| Formula | Symmetry | System | Theory | Bulk modulus B_0 [GPa] | experiment |
|---|---|---|---|---|---|
| indium gallium antimonide In3GaSb4 | P-43m | - | PET-OMAD-S (machine-learned potential) | 42 | - |
| zinc-blende BeSe | - | - | DFT (PBEsol) | 80 | bulk modulus 92.2 GPa |
| intermetallic NiRuAl2 | Fm-3m | - | DFT (PBEsol) | 196 | - |
| GeSiC2 | P-4m2 | -1% [001] uniaxial strain | DFT (PBEsol) | 208 | - |
| tin silicide SnSi3 | P-4m2 | (001) plane strained biaxially by -0.75% | DFT (PBEsol) | 79 | - |
| potassium silver chloride K3AgCl4 | Pm-3m | - | DFT (PBEsol) | 24 | - |
| intermetallic TiTaRe2 | P4mm | - | DFT (PBEsol) | 261 | - |
| Te4O11F2 | C2/c | - | r2SCAN meta-GGA | 129 | - |
| AlB2-type TiB2 | P6/mmm | - | DFT (PBEsol) | 266 | bulk modulus 260 GPa (powder, high-pressure X-ray diffraction) |
| rock-salt SrTe | Fm-3m | - | PET-OMAD-S (machine-learned potential) | 32 | bulk modulus 39.5 GPa (powder) |
| rock-salt SrSe | - | shear strain of +4.5% between the [001] and [110] directions | DFT (PBEsol) | 46 | unstrained SrSe (Fm-3m): bulk modulus 45.2 GPa (powder) |
| intermetallic LaScIr4 | F-43m | - | r2SCAN meta-GGA | 205 | - |
| intermetallic TiAuAl | F-43m | - | r2SCAN meta-GGA | 131 | - |
| Hg4Te3S | P-43m | - | DFT-LDA | 50 | - |
| lutetium rhodium arsenide LuRhAs | P-62m | - | r2SCAN meta-GGA | 144 | - |
| TiCoGa | P-62m | - | DFT (PBE) | 156 | - |
| intermetallic BaHg2 | P6/mmm | - | r2SCAN meta-GGA | 27 | - |
| K2AgAs | Cmcm | - | r2SCAN+rVV10 | 25 | - |
| Zn2SeTe | R3m | - | DFT (PBEsol) | 57 | - |
| tetragonal BaMoO4 | - | - | PET-OMAD-S (machine-learned potential) | 60 | bulk modulus 56 GPa (scheelite, high-pressure synchrotron powder X-ray diffraction) |
| Zr2VB6 | R-3m | - | DFT (PBEsol) | 257 | - |
| La6In2CO | P4/mmm | - | MACE-MPA-0 (machine-learned potential) | 58 | - |
| lanthanum aluminum chloride La3AlCl3 | Pm-3m | nonmagnetic calculation | r2SCAN meta-GGA | 45 | - |
| lithium beryllium nitride LiBeN | P2_1/c | - | DFT (PBE) | 101 | - |